Compound	Space group	Case	Theory	Remark	Result	measured
Tl7Mn2F11	Amm2	-	r2SCAN+U	-	density 7.67 g/cm³	-
NpAs	Pm-3m	-	DFT-PBE	-	volume 21.5 Å³/atom	NpAs (Fm-3m): volume = 24.67 Å³/atom (diffraction)
Cu2B2S3	R-3c	-	DFT-PBE	-	formation energy 0.00 eV/atom	-
Tl3V5O14	P31m	-	DFT-r2SCAN	-	density 5.36 g/cm³; energy above competing phases -12 meV/atom; cohesive energy 5.40 eV/atom	-
ordered In0.5Ga0.5Te	P4/mmm	-	DFT-PBEsol	-	lowest optical phonon at the zone centre (negative if imaginary) 35.15 cm⁻¹	-
HgCl2	Pnma	-	DFT-HSE06	-	computed least direct gap 4.17 eV	band gap = 4.4 eV
δ-titanium dihydride	Fm-3m	at 2 GPa	PET-OMAD-S (machine-learned potential)	-	lowest optical phonon at the zone centre (negative if imaginary) 1204 cm⁻¹	-
zinc-blende boron phosphide	F-43m	-	DFT-HSE06	-	computed band gap 2.10 eV	band gap = 2.0 eV (298 K)
cubic boron arsenide	F-43m	+3.6% uniaxial strain along [111], other dimensions held	DFT-PBEsol	-	energy relative to the unstrained cell 17.42 meV/atom; uniaxial stress, positive in tension 11.05 GPa	-
Mn2FeMoO6	P1	-	r2SCAN+U	-	density 5.38 g/cm³; energy above competing phases 65 meV/atom	-
potassium magnesium hydride	Pm-3m	-	DFT-PBE	-	hole mass (harmonic mean over directions) 0.697 m_e	-
tin(II) chloride	Pm	-	r2SCAN+rVV10	-	density 4.04 g/cm³; cohesive energy 3.23 eV/atom	SnCl2 (Pnma): density = 3.9 g/cm³ (298 K), cohesive energy = 3.13 eV per atom (heats of formation)
CoNbI6	R3	-	r2SCAN+U+rVV10	-	computed least direct gap 0.41 eV	-
ordered Ge0.75Si0.25(100)	P-4m2	5.9 Å film, hydrogen-capped	DFT-PBEsol	-	distance between the film's outermost nuclei other than H 3.941 Å; shortest distance between two atoms other than H 2.390 Å	-
Heusler ScPd2Al	Fm-3m	-	DFT-PBEsol	-	formation energy -0.96 eV/atom	-
SiBiPo3	R-3	-	r2SCAN+rVV10	-	volume 35.4 Å³/atom	-
Rb2SiF6	Fm-3m	-	DFT-PBEsol	-	Poisson's ratio (Hill average) 0.312; longitudinal speed of sound in a polycrystal 3.052 km/s; transverse speed of sound in a polycrystal 1.596 km/s; elastic Debye temperature 209.0 K	-
Cu2SiSeS2	Imm2	-	DFT-r2SCAN	-	hole mass in the heaviest direction 14.35 mₑ; holes' distance to the next band at their edge 0.92 eV; electrons' least distance to the next band, among the states near their edge 1.73 eV; holes' least distance to the next band, among the states near their edge 0.37 eV; mean mass of the heavier carrier 0.85 mₑ	-
rock-salt SnTe	Fm-3m	at 6 GPa	DFT-PBEsol	without LO-TO splitting	highest zone-center phonon frequency 78 cm-1	SnTe (rock salt, Fm-3m) at ambient pressure: zone-centre TO phonon = 3.2 meV (4 K)
Hf2SnGeTe6	Cm	-	r2SCAN+rVV10	-	exfoliation energy 20.9 meV/Å²	-
ScGe2SbTe5	P3m1	neutral Sb_Sc, 36-atom cell, from the pure elements	PET-OMAD-S (machine-learned potential)	doubtful: it includes the strain energy of another functional's geometry	formation energy 2.57 eV	-
Mg2MnWO6	R3	-	DFT-HSE06	-	largest atomic moment 4.10 μB; magnetisation 0.00 T; lead of parallel spins over the best other order -6 meV per magnetic atom	-
Hf2N2Se	Immm	-	r2SCAN+rVV10	-	net magnetic moment 0.00 μB/atom	-
InTaSe2	P-6m2	-	r2SCAN+rVV10	-	density 8.07 g/cm³; energy above competing phases -17 meV/atom; cohesive energy 4.84 eV/atom; states at Fermi level 0.36 per eV per atom	-
wurtzite beryllia	P6_3mc	at 3 GPa	DFT-PBEsol	-	hole mass (harmonic mean over directions) 1.027 m_e; shear modulus (Hill average) 156.5 GPa; Young's modulus (Hill average) 382.2 GPa; elastic constant C11 450.4 GPa; elastic constant C12 135.8 GPa	BeO (P63mc) at ambient pressure: shear modulus = 161.8 GPa (polycrystal, 298 K), Young's modulus = 310 GPa (ceramic); BeO (wurtzite, P63mc) at ambient pressure: C11 = 460.6 GPa (298 K, ultrasonic), C12 = 126.5 GPa (single crystal, 298 K, adiabatic)
CaAu2Si2	I4/mmm	-	DFT-r2SCAN	-	shear modulus 41 GPa; Young's modulus 108 GPa	-
LaRuGa	P4/nmm	-	PET-MAD-S 1.6 (machine-learned potential)	-	lowest optical phonon at the zone centre (negative if imaginary) 70.89 cm⁻¹	-
Mn2Fe4AlS8	C2	-	DFT-r2SCAN	-	density 3.35 g/cm³; cohesive energy 4.25 eV/atom; states at Fermi level 0.513 per eV per atom	-
AlBNAs	R3m	-2% biaxial strain in the (0001) plane	PET-OMat-S (machine-learned potential)	-	volume 12.3 Å³/atom	-
Cd(OH)F	P212121	-	DFT-r2SCAN	-	least direct gap in r2SCAN, from whose bands the model starts 2.66 eV	-
CaCd	R-3m	-	DFT-PBEsol	-	density of states within about 0.4 eV of the Fermi level 0.658 states/eV per atom; highest zone-centre vibration of the computed cell 171.3 cm⁻¹	-
indium zinc sulfide	I-4	start: r²SCAN	GW (G0W0 from r2SCAN)	-	computed band gap 3.02 eV	ZnIn2S4 (hexagonal layered, P63mc): band gap = 2.29 eV (powder, UV-Vis diffuse reflectance)